Simulation summary

Pd$_3$SnO$_8$ (P2/m, monoclinic) was studied in r2SCAN, where its formation energy equals -0.77 eV/atom.

Within r2SCAN, Co$_3$Al$_2$B$_2$ (Cmmm, orthorhombic) is found to have a formation energy of -0.34 eV/atom.

Within r2SCAN, LiPuS$_2$ (R-3m, rhombohedral) is found to have a formation energy of -1.91 eV/atom.

Within r2SCAN+rVV10, Cs$_3$Np$_3$ZrSe$_8$ (R-3m, rhombohedral) is found to have a formation energy of -1.76 eV/atom.

Within r2SCAN, Ti$_4$Mn$_2$Zn$_3$C$_3$ (C2/c, monoclinic) is found to have a formation energy of -0.46 eV/atom.

Within optPBE-vdW, W3Ge5As (C2) is found to have a formation energy of 0.30 eV/atom.

Within r2SCAN, Pt2CoGe (Fmmm) is found to have a formation energy of -0.24 eV/atom.

Within LAK, Cd$_2$Zn$_4$S$_3$Te$_3$ (P3m1, trigonal) (remark: doubtful: it includes the strain energy of another functional's geometry) is found to have a formation energy of -0.72 eV/atom.

FeGe$_2$F$_6$ (P-1, triclinic) was studied in rev-vdW-DF2, where its formation energy equals -2.09 eV/atom.

Within WC, ordered YAl$_{0.5}$Ga$_{0.5}$O$_3$ (P2$_1$/c, monoclinic) (remark: doubtful: it includes the strain energy of another functional's geometry) is found to have a formation energy of -3.12 eV/atom.

Within PBEsol+SOC, HfNbN$_2$ (P6$_3$/mmc, hexagonal) (remark: doubtful: it includes the strain energy of another functional's geometry) is found to have a formation energy of -1.53 eV/atom.

Within r2SCAN, TiV$_3$ (Fm-3m, cubic) (without spin polarization) is found to have a formation energy of 0.09 eV/atom.

Within r2SCAN, Li4Sr3Si2N6 (C2/m) is found to have a formation energy of -1.07 eV/atom.

Within HSE06, BaHgS2 (Pmc21) is found to have a formation energy of -1.33 eV/atom.

LaAlN$_2$ (P2$_1$/c, monoclinic) was studied in HSEsol, where its formation energy equals -1.48 eV/atom.

Pd$_{12}$PtSn$_3$ (P4/mmm, tetragonal) was studied in r2SCAN, where its formation energy equals -0.37 eV/atom.

HgPb$_3$S$_3$Se (R3m, rhombohedral) was studied in LAK (remark: doubtful: it includes the strain energy of another functional's geometry), where its formation energy equals -0.48 eV/atom.

Within r2SCAN, LaFeN$_3$ (P2$_1$/m, monoclinic) is found to have a formation energy of -0.62 eV/atom.

Cs$_3$Li$_2$YBr$_9$ (P-3m1, trigonal) was studied in r2SCAN+rVV10, where its formation energy equals -1.86 eV/atom.

Rb$_2$MnPu$_2$Se$_6$ (C2/m, monoclinic) was studied in r2SCAN+rVV10, where its formation energy equals -1.46 eV/atom.

Within r2SCAN+D3(BJ)-ATM, CsKGeCl$_6$ (F-43m, cubic) is found to have a formation energy of -1.68 eV/atom.

Within r2SCAN, VPt$_{14}$Zn (P4/mmm, tetragonal) is found to have a formation energy of -0.24 eV/atom.

RuCoCu2Al6 (P3m1) was studied in SevenNet-0 (machine-learned potential), where its formation energy equals -0.46 eV/atom.

Within SevenNet-l3i5 (machine-learned potential), ordered Hg$_{0.25}$Zn$_{0.75}$Se$_{0.125}$S$_{0.125}$Te$_{0.75}$ (Cm, monoclinic) is found to have a formation energy of -0.42 eV/atom.

YbNi$_5$ (P6/mmm, hexagonal) was studied in r2SCAN, where its formation energy equals -0.20 eV/atom. Experimentally, it has a formation enthalpy of -125.4 kJ/mol.

Ag$_4$SF$_3$ (P2/c, monoclinic) was studied in r2SCAN, where its formation energy equals -0.89 eV/atom.

Y2ScSb3 (C2/m) was studied in r2SCAN+rVV10, where its formation energy equals -1.30 eV/atom.

Within BLYP, SiGeN$_2$O (P2$_1$, monoclinic) (remark: doubtful: it includes the strain energy of another functional's geometry) is found to have a formation energy of -0.98 eV/atom.

Within r2SCAN+rVV10, Tl2HgGeSe4 (I-42m) is found to have a formation energy of -0.40 eV/atom.

Within r2SCAN+U, Ba$_7$Ca$_2$Mn$_3$Cr$_2$O$_{20}$ (C2/m, monoclinic) is found to have a formation energy of -2.73 eV/atom.

Within RPBE, antifluorite Na$_2$Te is found to have a formation energy of -0.95 eV/atom. Experimentally, Na2Te (Fm-3m) has a formation enthalpy of -343.2 kJ/mol.

Ca$_2$MgCu$_3$ (P6$_3$/mmc, hexagonal) was studied in r2SCAN, where its formation energy equals -0.03 eV/atom.